{"compound": "BrCl", "space_group": "Cmcm", "method": "vdW-DF2", "ρ [g cm⁻³]": 3.02}
{"compound": "tetragonal TiTaRhAl", "space_group": "P4mm, No. 99", "method": "r2SCAN meta-GGA", "directionally averaged resistivity–mean free path product [10⁻¹⁶ Ω m²]": 14.62, "basal-plane ρλ [10⁻¹⁶ Ω m²]": 12.48, "Hill-averaged Poisson ratio": 0.282, "longitudinal sound velocity v_l (polycrystalline) [km/s]": 5.475, "polycrystalline shear wave velocity [km/s]": 3.015, "θ_D^el [K]": 398.9}
{"compound": "W3MoS8", "system": "sheet, +2% uniaxial strain in its plane, at right angles to a shortest lattice vector", "method": "MACE-MPA-0 (machine-learned potential)", "strain energy [meV/atom]": 4.890, "in-plane uniaxial stress (+ tensile, − compressive) [N/m]": 2.612}
{"compound": "trigonal BeZn₂S₃", "space_group": "P3m1, No. 156", "system": "+3% biaxial strain parallel to (10-10), zero out-of-plane strain", "method": "B3LYP", "calculated direct band gap [eV]": 4.058}
{"compound": "monoclinic SrBON", "space_group": "P2₁/c, No. 14", "method": "r2SCAN meta-GGA", "ρ [g cm⁻³]": 4.18, "energy relative to the most stable decomposition products [meV/atom]": 0, "E_coh per atom [eV per atom]": 6.08}
{"compound": "monoclinic Ac₂CoVO₆", "space_group": "C2/m, No. 12", "method": "r2SCAN meta-GGA", "ρ [g cm⁻³]": 8.80, "E_coh per atom [eV per atom]": 6.33}
{"compound": "hexagonal Ti₃Mo₂Ga₃H", "space_group": "P6₃/mcm, No. 193", "method": "r2SCAN meta-GGA", "volume per atom [Å^3/atom]": 14.2}
{"compound": "MgAl₂O₄ spinel", "space_group": "Fd-3m, No. 227", "system": "uniaxial strain ∥ [001]: -3%", "method": "rigid-ion Morse (force field)", "volume per atom [Å^3/atom]": 9.3, "observed": "unstrained MgAl2O4 (Fd-3m): volume = 9.45 Å³/atom (diffraction)"}
{"compound": "geikielite (MgTiO3)", "space_group": "R-3", "system": "on the lattice of MgGeO3", "method": "DFT (PBEsol)", "mean nearest-neighbor separation [Å]": 1.880, "mean distance between the titanium site and the 6 closest atoms [Å]": 1.959}
{"compound": "CuIn3S5", "space_group": "C222", "method": "HSE06+D3", "volume per atom [Å^3/atom]": 23.5}
{"compound": "Ba–O in 20 nm of Ga26In10N36", "method": "VASP (PBE+U)", "defect level position above E_v [eV]": 0.5836, "log10(τ_SRH) [s]": -4.68}
{"compound": "Li3Ge", "space_group": "R3m", "method": "r2SCAN meta-GGA", "volume per atom [Å^3/atom]": 15.1}
{"compound": "trigonal K₂Fe₄O₇", "space_group": "P-31m, No. 162", "method": "r2SCAN+rVV10", "ρ [g cm⁻³]": 4.37, "energy relative to the most stable decomposition products [meV/atom]": -9, "E_coh per atom [eV per atom]": 4.99}
{"compound": "triclinic GaBr₂O₄(ClO₂)", "space_group": "P1, No. 1", "method": "G0W0 from r2SCAN", "minimum direct band gap E_g (G0W0 on r2SCAN) [eV]": 5.22, "energy difference between the lowest direct and fundamental quasiparticle gaps (G₀W₀, r²SCAN starting point) [eV]": 0.40}
{"compound": "tetragonal Ag₃CuF₅", "space_group": "P4/mbm, No. 127", "method": "r2SCAN meta-GGA", "volume per atom [Å^3/atom]": 13.6}
{"compound": "tetragonal LiMnP", "space_group": "P4/nmm, No. 129", "method": "r2SCAN+rVV10", "DOS effective mass of electrons m_de [m₀]": 1.42, "minimum directional electron effective mass [m₀]": 0.69, "largest principal value of the conduction-band effective mass tensor [m₀]": 0.92, "energy separation to the next conduction band at the CBM [eV]": 0.00, "hole density-of-states effective mass [m₀]": 2.63, "hole effective mass in the lightest direction [m₀]": 0.69}
{"compound": "B2 BePd", "method": "DFT-LDA", "K_0 [GPa]": 207}
{"compound": "orthorhombic In₂TeS", "space_group": "Fmmm, No. 69", "system": "sheared by +2.4% between the [100] and [010] axes", "method": "DFT (PBE)", "strain energy [meV/atom]": 0.416, "shear stress τ [GPa]": 0.176}
{"compound": "Li3Mg3Al2Si", "space_group": "P-62m", "method": "r2SCAN meta-GGA", "ρ [g cm⁻³]": 1.80, "energy relative to the most stable decomposition products [meV/atom]": 77, "E_coh per atom [eV per atom]": 2.52, "density of states at the Fermi level [per eV per atom]": 0.23}
{"compound": "cubic Ta₂CrRu", "space_group": "Fm-3m, No. 225", "method": "r2SCAN meta-GGA", "volume per atom [Å^3/atom]": 15.2}
{"compound": "tetragonal Y₂MgGe₂", "space_group": "P4/mbm, No. 127", "system": "wavelength: 633, thickness: 10", "method": "DFT (PBE)", "minimum plasma energy over polarizations [eV]": 2.38, "R(633 nm) [%]": 52, "Q_LSP (−ε′/ε″) at 633 nm": 0.00, "CIE L*": 76, "CIELAB red–green component": 1, "b*": 1}
{"compound": "trigonal CaTiO₂S", "space_group": "P3m1, No. 156", "method": "r2SCAN meta-GGA", "remark": "doubtful: it includes the strain energy of another functional's geometry", "E_f [eV per atom]": -2.80}
{"compound": "MgAl2Se4", "space_group": "P3m1", "method": "r2SCAN meta-GGA", "volume per atom [Å^3/atom]": 23.5}
{"compound": "matlockite-type SrFBr", "space_group": "P4/nmm, No. 129", "system": "uniaxial strain ∥ [110]: -3%", "method": "DFT (PBEsol)", "m_e* [m₀]": 0.33}